Crystal	Symmetry	Case	lab value	Method	Remark	Energy of formation [eV per atom]
rhombohedral Rh2O3	R-3c, No. 167	-	Rh2O3 (phase not stated): formation enthalpy -383 kJ/mol (298 K)	r2SCAN+U	-	-0.98
hexagonal La3In	P6_3/mmc, No. 194	-	-	LDA	-	-0.33
orthorhombic WOs	Pmma, No. 51	spin polarisation off	-	r2SCAN	-	0.12
CdIn2I4	I-42m	-	-	r2SCAN+rVV10	-	-0.57
orthorhombic Gd2LuSi2H4	Cmmm, No. 65	-	-	r2SCAN	-	-0.73
AlB2-type MgB2	-	-	formation enthalpy -55.66 kJ/mol (calorimetry)	r2SCAN	-	-0.18
tetragonal Pd4AuIn6	P4/mmm, No. 123	-	-	PBE	-	-0.40
TlPrI6	P2/m	-	-	r2SCAN+rVV10	-	-0.96
hexagonal WO3	P6mm, No. 183	-	WO3 (P21/c): formation enthalpy -842.9 kJ/mol	r2SCAN	-	-2.30
rhombohedral CrVO3	R-3, No. 148	-	-	r2SCAN	-	-2.54
tetragonal LiBiOS	P4/nmm, No. 129	-	-	r2SCAN+rVV10	-	-1.25
rhombohedral Al2NP	R3m, No. 160	-	-	r2SCAN	doubtful: it includes the strain energy of another functional's geometry	-0.83